DFT results

r2SCANh run on As2 K1 Li1 Mn1 O6 (space group P2_1) finished: largest atomic moment = 4.05 μB, magnetisation = 0.00 T, lead of parallel spins over the best other order = -3 meV per magnetic atom
DFT-r2SCAN run on ScPd contact to InAlAs2(110) finished: interface energy = -0.03 J/m²
DFT-r2SCAN run on Ba2Pt3AgSn4 (space group P-4m2), Zn substituting for Sn (site 1 of 3), 1 in 16 finished: lattice constant a = 4.760 Å, lattice constant c = 10.81 Å, mean distance from the doped site to its 4 nearest neighbours = 2.704 Å, change in volume per atom = -0.725 %
DFT-HSE06 run on Cl6 Cu2 K2 Li1 (space group C2/m) finished: calculated gap of one spin = 5.28 eV
r2SCAN+rVV10 with HSE06 band edges run on rhombohedral YOF(0001) covered by rhombohedral GeSb2Te4(0001) finished: valence offset (film less substrate) = 2.73 eV
DFT-r2SCAN run on ErPtSn (space group P-62m) finished: nearest neighbours (Pt–Sn) = 2.77 Å, nearest neighbours (Er–Pt) = 3.01 Å
DFT-r2SCAN run on Ge2 La1 Zn2 (space group I4/mmm) finished: field gradient Vzz (La) = 0.05 ×10²¹ V/m², field gradient's asymmetry (La) = 0.00, quadrupole coupling size (La) = 0.249 MHz, highest NQR line (La) = 0.053 MHz, field gradient Vzz (Zn) = -2.49 ×10²¹ V/m², field gradient's asymmetry (Zn) = 0.00
DFT-r2SCAN run on Al4 Mo2 Zr1 (space group I4/mmm), (1 1 2) surface finished: surface energy = 2.13 J/m²
EAM (force field) run on TaAu2Cu (space group P4/mmm) (remark: doubtful: it relaxed to a cell whose proportions differ from the given one's by over 8%) finished: elastic constant C44 = 61.33 GPa, Poisson's ratio (Hill average) = 0.421, longitudinal speed of sound in a polycrystal = 3.055 km/s, transverse speed of sound in a polycrystal = 1.128 km/s, elastic Debye temperature = 149.9 K
r2SCAN and r2SCAN+rVV10 run on K2Se3 (space group Cmc21) (remark: signs depend on the cell's orientation) finished: electrons' part of the Pockels coefficient (r33) = 27.9 pm/V, electrons' part of the Pockels coefficient (r51) = 23.7 pm/V, electrons' part of the Pockels coefficient (r13) = 18.0 pm/V, electrons' part of the Pockels coefficient (r23) = 2.29 pm/V, electrons' part of the Pockels coefficient (r42) = 1.36 pm/V
SCAN run on α-lithium metaborate finished: volume = 9.1 Å³ per atom [experiment: volume 9.26 Å³/atom (diffraction)]
r2SCAN+rVV10 run on O3 Rb4 Tl1 (space group Cc) finished: mean Bader charge (Rb) = 0.79 e, mean Bader charge (Tl) = 0.68 e, mean Bader charge (O) = -1.27 e